Simulation summary

CuSn (space group P6/mmm) by HSE03 => lowest optical phonon frequency at Γ (imaginary shown as negative) 34.59 cm-1
Sr₂B₂O₅ (space group P2₁/c), electron transport by r2SCAN + SOC => S (300 K, doping 1e+18 cm⁻³) -405 μV/K, S (300 K, doping 1e+19 cm⁻³) -214 μV/K, S (300 K, doping 1e+20 cm⁻³) -69 μV/K
LaCuAu (space group P-6m2) by r²SCAN => Fermi-level DOS including spin-orbit effects 0.63 per eV per atom
Cu₂HgSiTeS₃ (space group Cm) by r²SCAN => mh* (∥ b) 0.44 m_e, hole eff. mass (11° from bc-plane normal) 0.89 m_e, hole mass 11° off the c-axis 4.7 m_e
Mn5Si3-type Y₅Si₃ by r²SCAN => ∂Pa/∂T at constant strain at room temperature 2.0 MPa/K, compressive thermal stress along b per unit temperature rise in a fixed cell at room temperature 2.0 MPa/K, thermal pressure coefficient along the c axis at room temperature 2.1 MPa/K
CsKPdCl₄ (space group Pmmm), +1.5% biaxial strain in the (001) plane by BEEF-vdW => atomic volume 36.4 Å³ per atom
Zr₃Au/InAlP₂(001) Schottky contact by r²SCAN => interface energy E_int -0.60 J/m^2
HfFe₄Si₂(010) surface (space group Pnnm) by r²SCAN => work function Φ 3.99 eV
CaMgAl (space group Imma) by ab initio molecular dynamics (r2SCAN+rVV10, at a learned potential's melting point) => volume of the solid at the calculated melting point from ab initio molecular dynamics 25.46 Å³ per atom
α-WB (space group I41/amd) by r²SCAN => Fermi-level DOS including spin-orbit effects 0.29 per eV per atom, cohesive energy per atom with spin-orbit coupling (SOC) 7.25 eV atom⁻¹; vs measured: cohesive energy = 7.73 eV per atom (tetragonal, atomization energy from thermochemical data at 298 K)
CsBa₂Ta₂O₆(BO₃) (space group Pmc2₁) by r²SCAN => atomic volume 15.9 Å³ per atom
Sr₂MnZnO₂SeS (space group P3m1), 2 + 2 superlattice by N12-SX => reflectance at 589 nm 13.91 %, 589 nm refractive index 2.190, k at 589 nm 0.010, 193 nm refractive index 2.604, k at 193 nm 1.006
Ba2PdAl2 (space group R-3m) by r²SCAN => number of electrons per f.u. not assigned to any atom 0.03
Cu₂PdSn (space group Pmmn) by r²SCAN => ħω_p (intraband, unscreened) 7.09 eV, lowest of the three principal unscreened plasma energies 6.32 eV, energy of the lowest plasmon mode 14.09 eV, localised surface plasmon Q factor (−ε1/ε2) for 633 nm light 1.3, solar-weighted absorptance of an optically thick sample 30 %, daylight transmission at 10 nm thickness 50 %
CH4N2O (space group P21212) by rVV10 => atomic volume 8.4 Å³ per atom
C20H28Cl2CoN8O12 (space group P-1) by r2SCAN+rVV10 => formation enthalpy -0.19 eV atom⁻¹
rock-salt SrO (space group Fm-3m) by PBEsol+D3(BJ) (remark: doubtful: it includes the strain energy of another functional's geometry) => formation enthalpy -2.92 eV atom⁻¹; vs measured: formation enthalpy = -592 kJ/mol (298 K, Kubaschewski thermochemical tables)
InGaZnO₄ (space group P2/m), Hf-on-In substitution next to a missing O atom (Hf_In–v_O), an ordered alloy by HSE => metastable transition level ε(3+/2+) measured from the VBM 2.69 eV, metastable transition level ε(3+/2+) measured down from the CBM 0.29 eV, metastable transition level ε(2+/+) measured from the VBM 2.25 eV, metastable transition level ε(2+/+) measured down from the CBM 0.73 eV
Cu₂AlBS₄ (space group I4̄), missing B atom (v_B) by r2SCAN with HSE06 band edges => number of unpaired electrons (q = 0) 1, number of unpaired electrons (q = -1) 2, number of unpaired electrons (q = -2) 1, number of unpaired electrons (q = -3) 0.00
Ta2Nb5Co6 (space group R-3m) by r²SCAN => atomic volume 14.3 Å³ per atom
YAg₅Te₄ (space group Immm) by r2SCAN + SOC => r2SCAN-calculated gap including spin-orbit effects 0.28 eV
SeI₂Cl (space group P1) by r2SCAN+rVV10 => cohesive energy (E_coh) 1.84 eV atom⁻¹, crystallographic density Dx 3.93 g/cm3, E_form (SOC) -0.115 eV atom⁻¹
W₂CoPt (space group I4/mmm) by r²SCAN => largest sphere-integrated spin magnetic moment 1.26 Bohr magnetons
Hf₄Ru₅Li (space group P4/mmm) by r²SCAN (remark: doubtful: the average over energy may be far from the value at the Fermi level itself, and can even change the other way) => density of states N(E) averaged over approximately EF ± 0.2 eV 0.593 states/eV per atom